Reported measurements

In the laboratory, Na8Cl2Al2Be2Si8O24 (tugtupite, I-4, 46 atoms per cell) shows a conventional cell volume of 662.4 Å³.

According to lab measurements, K2EuSiSe5 (P21/c, Z = 4, 171 K, diffraction) has a conventional cell volume of 1024 Å³.

In the laboratory, Hf2Se (anti-2Ha-NbS2 type, P63/mmc, 6 atoms per cell) shows a conventional cell volume of 126.3 Å³.

According to lab measurements, LiBiF4 (scheelite, I41/a, 24 atoms per cell) has a conventional cell volume of 312 Å³.

In the laboratory, Ti3GeC2 (P63/mmc, Z = 2) shows a conventional cell volume of 146.9 Å³.

According to lab measurements, ZrP2S6 (P42/m, Z = 2, single crystal) has a conventional cell volume of 423.7 Å³.

In the laboratory, Ho4Si2S3O7 (I41/amd, 128 atoms per cell, diffraction) shows a conventional cell volume of 1850 Å³.

In the laboratory, CrN (cubic, Fm-3m, 8 atoms per cell, 298 K) shows a conventional cell volume of 71.47 Å³.

According to lab measurements, N2O5 (P63/mmc, Z = 2, 293 K) has a conventional cell volume of 171.3 Å³.

In the laboratory, NbZn3 (Cu3Au type, Pm-3m, Z = 1) shows a conventional cell volume of 60.79 Å³.

In the laboratory, NaAu2 (Fd-3m, 24 atoms per cell, 298 K) shows a conventional cell volume of 477.8 Å³.

In the laboratory, NaMo4O6 (tetragonal, P4/mbm, Z = 2) shows a conventional cell volume of 261.3 Å³.

In the laboratory, Cs2LiCeBr6 (elpasolite (cubic K2NaAlF6 type), Fm-3m, Z = 4, powder X-ray diffraction) shows a conventional cell volume of 1419 Å³.

According to lab measurements, MnAu (tetragonally distorted CsCl type, P4/mmm, Z = 1, phase stable below 600 C) has a conventional cell volume of 34.1 Å³.

According to lab measurements, ZnSe (zinc blende, F-43m, Z = 4, 300 K) has a conventional cell volume of 182 Å³.

In the laboratory, NpOS (tetragonal, P4/nmm, Z = 2) shows a conventional cell volume of 96.76 Å³.

According to lab measurements, C10H10Br4I2N2O2U (P-1, 31 atoms per cell, 293 K, diffraction) has a conventional cell volume of 520.4 Å³.

According to lab measurements, BaCr2As2 (tetragonal ThCr2Si2 type, I4/mmm, Z = 2, literature experimental lattice parameter) has a conventional cell volume of 213.6 Å³.

In the laboratory, CuCrO2 (mcconnellite, R-3m, hexagonal axes, Z = 3) shows a conventional cell volume of 131.1 Å³.

According to lab measurements, NiS (P63mc, Z = 2, 77 K, diffraction) has a conventional cell volume of 55.57 Å³.

According to lab measurements, P2Pd15 (R-3, hexagonal axes, Z = 3, diffraction) has a conventional cell volume of 747.4 Å³.

In the laboratory, PrPdIn (Fe2P type, P-62m, 9 atoms per cell) shows a conventional cell volume of 206.5 Å³.

According to lab measurements, HfIN (R-3m, hexagonal axes, Z = 6, single crystal, single-crystal X-ray diffraction) has a conventional cell volume of 369.2 Å³.

In the laboratory, LiCrS2 (P-3m1, Z = 1) shows a conventional cell volume of 62.73 Å³.